First-principles data

V$_{7}$O$_{13}$ (P1)
functional: r²SCAN+U
mean atomic volume: 10.1 Å³/atom
observed: V7O13 (P-1): volume = 9.93 Å³/atom (diffraction)

Bi$_{5}$Cu$_{2}$O$_{12}$ (C2/m)
functional: r2SCAN meta-GGA
elastic stiffness constant C$_{46}$: 2.5 GPa

AmAsO$_{4}$ (I4$_{1}$/a)
functional: r2SCAN meta-GGA
maximum spin moment within an atomic sphere: 5.53 μ_B

Nb$_{2}$Se$_{9}$ (P$\bar{1}$), niobium monovacancy (V$_{Nb}$), site 2i at 0.41 0.4 0.36
functional: HSE06 hybrid DFT
remark: further charges may be stable
charge-state transition level (0/−1) referenced to the VBM: 0.75 eV
charge-state transition level (0/−1) under the CBM: 0.73 eV
charge-state transition level (−1/−2) referenced to the VBM: 1.11 eV
charge-state transition level (−1/−2) under the CBM: 0.37 eV

Tl$_{3}$O(OH) (C2/m)
functional: r²SCAN+rVV10
energy above the convex hull: 62 meV per atom
energy of cohesion: 3.24 eV atom⁻¹
crystal density: 8.67 g cm⁻³
E$_{form}$ (SOC): -0.665 eV atom⁻¹

HfTi2O6 (P42/mnm)
functional: r²SCAN with the gap of HSE06, with independent particles
k$_{film}$(532 nm): 0.00
film RI at 532 nm: 2.41

Ba$_{3}$Sc$_{2}$O$_{5}$S (P4/mmm), at 300 K
functional: r2SCAN meta-GGA
100 × F$_{cubic}$/F$_{harmonic}$ at classical thermal displacements: 14
four-phonon share of heat-carrying phonon scattering in per cent: 9
percentage contribution of tunneling to thermal conductivity: 7

BaCo$_{2}$Sn$_{2}$ (C2/c)
functional: r2SCAN meta-GGA
ħω_p: 2.22 eV
RMS Fermi velocity: 3.18 ×10⁵ m/s
λ × ρ$_{0}$: 34.0 ×10⁻¹⁶ Ω m²
lowest plasma frequency ω$_{p}$: 1.37 eV
maximum plasma energy ħω_p: 2.76 eV
ρλ along the most favorable axis: 22.5 ×10⁻¹⁶ Ω m²